CsAgVBr6 (space group C2) was studied in r2SCAN+U+rVV10, where its average volume per atom equals 36.0 Å³ per atom.
Au2AsTe (space group Cm) was studied in r2SCAN+rVV10, where its imaginary part of the interband dielectric function at 0.5 eV equals 25, its imaginary part of the interband dielectric function at 0.75 eV equals 21, its imaginary part of the interband dielectric function at 1 eV equals 23, its imaginary part of the interband dielectric function at 1.25 eV equals 13, its imaginary part of the interband dielectric function at 1.5 eV equals 12 and its imaginary part of the interband dielectric function at 2 eV equals 12.
BiGaSeO6 (space group P-31c) was studied in r2SCAN meta-GGA, where its vibrational free energy at 50 K equals 70 meV per atom, its vibrational free energy at 100 K equals 68 meV per atom, its vibrational free energy at 200 K equals 59 meV per atom, its vibrational free energy at 298 K equals 42 meV per atom, its vibrational free energy at 600 K equals -43 meV per atom and its vibrational free energy at 1000 K equals -210 meV per atom.
Mn2HfTiO6 (space group R3) was studied in r2SCAN+U, where its B/G equals 2.27, its speed of longitudinal sound waves equals 6.85 km s⁻¹, its transverse sound velocity equals 3.61 km s⁻¹, its mean acoustic wave velocity equals 4.03 km s⁻¹, its Debye characteristic temperature equals 534 K and its theoretical minimum κ_L equals 1.5 W m⁻¹ K⁻¹.
As measured, NpBi (Fm-3m) has an ordered moment of 2.42 μB (for Np). Within MS-PBEl, NpBi (space group Fm-3m) is found to have a max. atomic spin moment m_s of 3.831 μB.
Within r2SCAN+rVV10 shifted to the HSE06 gap, C12H4O2S5 (space group P-1) is found to have a n(589 nm) at 4° from the a axis of 1.69, a refractive index at 589 nm for light polarized at 36° to b of 2.31 and a refractive index at 589 nm at 37° to the c axis of 3.17.
Within r2SCAN+rVV10 with HSE06 band edges, the H_i defect in WOF4 (space group I4) (in the growth that favours it most) (remark: further charges may be stable) is found to have a defect formation energy at mid-gap of -0.07 eV.
TiSi2(010) (Cmcm) grown on tetragonal HfO2(001) was studied in r2SCAN+rVV10, where its shortest nearest-neighbor distance across the interface equals 1.96 Å and its interface dipole equals -0.18 eV.
Within HSE12s, Sn3Si2 (space group Imm2) (+0.5% uniaxial strain along [010]) is found to have a strain energy per atom of 0.221 meV per atom and a longitudinal stress in uniaxial tension (+) or compression (−) of 0.503 GPa.
Within r2SCAN meta-GGA, La3CuO6 (space group P2/m) (at 300 K) is found to have a lattice thermal conductivity κ_L of an individual 100 nm crystallite along the a axis of 4.2 W m⁻¹ K⁻¹, a κ_L along b in a single 100 nm grain of 4.2 W m⁻¹ K⁻¹ and a lattice thermal conductivity κ_L of an individual 100 nm crystallite along the c axis of 3.7 W m⁻¹ K⁻¹.
Within r2SCAN+rVV10, orthorhombic SrCaSn(100) grown on 4H SiC(11-20) is found to have a work of separation (WoS) of 1.44 J/m², a shortest nearest-neighbor distance across the interface of 2.45 Å and an interface dipole of -2.03 eV.
La5In2Si (space group Pbam) was studied in r2SCAN meta-GGA, where its shortest La–La distance equals 3.07 Å, its distance between the nearest lanthanum and silicon atoms equals 3.07 Å and its distance between the nearest lanthanum and indium atoms equals 3.32 Å.
Within r2SCAN+rVV10, NaH2AsO4·H2O (space group P21/m) is found to have an in-plane electron effective mass of 0.56 m0, a m*_DOS (electrons) of 0.55 m0, an effective conduction band density of states (300 K) of 1e+19 per cm³, a ΔE to next CB of 1.79 eV, a m_h of 8.2 m0 and an in-plane hole mass of 9.7 m0.
Within r2SCAN+U shifted to the HSE06 gap, MgGa2VO6 (space group P1) is found to have a refractive index at 589 nm at 45° to the c axis of 2.02, a refractive index at 589 nm for light polarized at 20° to b of 2.08 and a n(589 nm) at 26° from the a axis of 2.16.
CrRhF6 (space group P-31c) was studied in DFT (PBEsol), where its net magnetization equals 0.37 μB per atom.
Within MS0, the Zr_Ti defect in Ti2Ni3Si4 (space group P-3m1) (1 in 8) is found to have a D(E) averaged from about 0.4 eV below to about 0.4 eV above E_F of 0.416 states/eV per atom.